First-principles data

With r2SCAN+rVV10 shifted to the HSE06 gap, we obtain for tetragonal Ga$_2$SbP [No. 115] a computed optical absorption onset relative to E$_g$ of 0.16 eV, an optical absorption edge at 10 μm⁻¹ (direct transitions only) of 2.28 eV, a direct absorption coefficient at 589 nm of 9.6 per μm and an ideal solar cell efficiency η (thickness L = 0.5 μm, direct absorption) of 24.5 %. Calculations on tetragonal HfPd$_9$Ag$_2$ [No. 123] with r2SCAN meta-GGA yield a bulk modulus B of 167 GPa. Calculations on a neutral Ti vacancy (8-fold site) in hexagonal Ti$_5$Co$_3$ [No. 193] (32-atom simulation cell, Co-rich chemical potentials) with MACE-MPA-0 (machine-learned potential) yield an E$_{form}$ of 1.21 eV. With revTPSS, we obtain for B2 HfRu [Pm-3m] a formation energy from the elements of -0.79 eV/atom. As measured, it has a formation enthalpy of -183.6 kJ/mol (calorimetry). With HSE06 with spin–orbit coupling, we obtain for valence-band holes in trigonal Ca$_{10}$(PO$_4$)$_6$Se [No. 147] (remark: The holes are so heavy that they may hop rather than move in bands, which the calculation assumes) a Seebeck coefficient S at T = 600 K and doping concentration 1e+18 cm⁻³ of 714 μV K⁻¹, a Seebeck coefficient S at T = 600 K and doping concentration 1e+19 cm⁻³ of 516 μV K⁻¹, a Seebeck coefficient S at T = 600 K and doping concentration 1e+20 cm⁻³ of 316 μV K⁻¹ and a Seebeck coefficient S at T = 600 K and doping concentration 1e+21 cm⁻³ of 105 μV K⁻¹. With r2SCAN+U, we obtain for Cs2LiPuI5 [Cmc21] a width of the fully spin-polarized energy window below the VBM of 3.02 eV and an opposite-spin conduction band edge above the CBM of 0.72 eV. With r2SCAN meta-GGA, we obtain for monoclinic Y$_2$Co$_2$Ga$_3$ [No. 12] a bare plasma frequency ω$_{pl}$ of 2.39 eV, an RMS Fermi velocity of 2.52 ×10⁵ m/s, a ρ$_{0λ}$ product of 23.4 ×10⁻¹⁶ Ω m², a minimum plasma frequency of 2.12 eV, a largest principal plasma frequency of 2.58 eV and a product of resistivity and electron mean free path along the most favourable axis of 20.5 ×10⁻¹⁶ Ω m². Calculations on cubic TiRhCuIn [No. 216] with r2SCAN meta-GGA yield a d$_{NN}$(Rh–In) of 2.71 angstrom, a d$_{NN}$(Ti–Cu) of 2.71 angstrom and a d$_{NN}$(Ti–Rh) of 2.71 angstrom. Calculations on orthorhombic ZnSn$_2$O$_2$(PO$_4$)$_2$ [No. 43] with r2SCAN meta-GGA yield an energy above the convex hull of 71 meV per atom, an E$_{coh}$ of 4.92 eV/atom, a mass per unit volume of 4.66 g/cm^3 and a heat of formation with spin-orbit effects included of -2.035 eV/atom. With r2SCAN+rVV10, we obtain for monoclinic Cs$_2$Mg$_3$SnAs$_4$ [No. 8] an arsenic 4s band centre (filled states only, valence band top at zero) of -9.97 eV, an As 4p PDOS per atom integrated over occupied states of 4.5 and an arsenic 4p band centre (filled states only, valence band top at zero) of -1.72 eV. With r2SCAN+rVV10, we obtain for amorphous Ti74Nb20Pb6 oxide (remark: a learned potential made the glass) a dens. of 4.49 g/cm^3. Calculations on monoclinic Y$_3$RhGe$_3$ [No. 12] with r2SCAN meta-GGA yield an interband imaginary permittivity ε″ at 0.5 eV of 52, an interband imaginary permittivity ε″ at 0.75 eV of 36, an interband imaginary permittivity ε″ at 1 eV of 25, an interband imaginary permittivity ε″ at 1.25 eV of 21, an interband imaginary permittivity ε″ at 1.5 eV of 14 and an interband imaginary permittivity ε″ at 2 eV of 13. With r2SCAN meta-GGA, we obtain for rutile osmium dioxide a ρλ figure of merit along the worst transport axis of 19.2 ×10⁻¹⁶ Ω m². Calculations on SrPdH3 [Pm-3m] with r2SCAN meta-GGA yield a principal component of the electric field gradient at the strontium site of 0.00 ×10²¹ V/m², a principal component of the electric field gradient at the palladium site of 0.00 ×10²¹ V/m², a principal component of the electric field gradient at the hydrogen site of 0.25 ×10²¹ V/m², a H quadrupolar asymmetry parameter η$_Q$ of 0.00, a size of the H NMR quadrupolar coupling C$_Q$ of 0.017 MHz and a highest ν$_{NQR}$(H) of 0.013 MHz. Calculations on tetragonal MgGa$_2$SiAs$_4$ [No. 121] (start: r²SCAN, carriers: electrons) with G₀W₀@r2SCAN, with spin-orbit coupling where it matters, at 300 K yield a DOS mass of electrons m$_{de}$ from G0W0 quasiparticle bands of 0.16 m_e. With r2SCAN meta-GGA, we obtain for a neutral F vacancy in tetragonal Na$_5$Tb$_4$Si$_4$O$_{16}$F [No. 82] (in the fluorine-rich limit) an E$_{form}$ of 6.75 eV. Calculations on monoclinic K$_2$NaPaSe$_4$ [No. 10] with r2SCAN+rVV10 yield a ΔE(VB1–VB2) of 0.12 eV. With r2SCAN+rVV10, we obtain for a substitutional Mn impurity at the Ni site in Cr3Si-type V$_3$Ni (1 of 8 replaced) an energy of substitution of 0.11 eV. With HISS, we obtain for a slab cut parallel to the (100) plane of Mg$_2$Ru$_2$Sn (thickness t ≈ 10 Å (ordered-cell indices), Ag substitution at the outermost Mg sites) (remark: doubtful: the cells may be in different spin or electronic states, so their differences needn't come from the stated change) a DOS near E$_F$ (about ±0.2 eV) of 0.285 states/eV per atom. With r2SCAN shifted to the HSE06 gap, we obtain for Rb2UHfO6 [Fm-3m] an optical absorption edge at 10 μm⁻¹ (direct transitions only) of 4.36 eV, a direct absorption coefficient at 589 nm of 0.00 per μm and an ideal solar cell efficiency η (thickness L = 0.5 μm, direct absorption) of 0.1 %. With r2SCAN+U, we obtain for cubic Cu$_3$ZnFe$_4$O$_{12}$ [No. 204] a mean Bader effective charge Q$_B$ of Cu of 1.29 e, a mean Bader effective charge Q$_B$ of Zn of 1.38 e, a mean Bader effective charge Q$_B$ of Fe of 1.97 e and a mean Bader effective charge Q$_B$ of O of -1.09 e. Calculations on tetragonal RaAuSeF [No. 129] with DFT (PBEsol) yield a lowest zone-centre optic mode frequency (negative when imaginary) of -53.68 cm-1. With r2SCAN meta-GGA, we obtain for monoclinic LaAu$_{11}$Zn [No. 12] a reflectance (λ = 450 nm) of 48 %, a reflectance (λ = 550 nm) of 65 %, a reflectance (λ = 633 nm) of 68 % and a reflectance (λ = 650 nm) of 69 %. Calculations on orthorhombic Li$_2$SnTe$_3$ [No. 44] with DFT-LDA yield an average electron effective mass of 0.23 m_e.